Computed values

Formula	Symmetry	Case	experiment	Method	Remark	Result
AgScS2	No. 164	-	-	HSE06	-	computed least direct gap 2.27 eV
SrScZrN3	P21/m	-	-	r2SCAN	-	computed least direct gap 0.45 eV
RbCuMn2Cl8	No. 147	-	-	HSE06	-	computed least direct gap 0.90 eV
TbDyCu2O2Se2	P4mm	-	-	HSE06	4f levels left out	computed least direct gap 2.41 eV
β-NaFeO2-type LiInS2	-	with r2SCAN cell and atomic positions	band gap = 3.72 eV (orthorhombic wurtzite-type (beta-NaFeO2 type), single crystal, 80 K, optical absorption edge)	PBEsol-1/2	-	computed least direct gap 3.49 eV
NaUO2(AsO4)	No. 2	-	-	HSE06	-	computed least direct gap 4.38 eV; computed band gap with spin-orbit coupling 4.14 eV; computed least direct gap with spin-orbit coupling 4.15 eV
K2PbIn2O6	No. 12	-	-	HSE06	-	computed least direct gap 3.18 eV
Cs2PbPuSe4	No. 10	-	-	r²SCAN+rVV10	-	computed least direct gap 0.42 eV; computed band gap with spin-orbit coupling 0.31 eV
AuGaS2	No. 7	-	-	HSE06	-	computed least direct gap 2.03 eV; computed band gap with spin-orbit coupling 1.92 eV; computed least direct gap with spin-orbit coupling 1.99 eV
Cs2S3	No. 36	-	-	HSE06	-	computed least direct gap 2.48 eV; computed band gap with spin-orbit coupling 2.41 eV
LiBa3US6	No. 167	-	-	HSE06	-	computed least direct gap 2.70 eV
Cu5AgAl6Si11P20Se4	No. 1	spin polarization neglected	-	HSE06	-	computed least direct gap 2.00 eV; density 3.35 g/cm³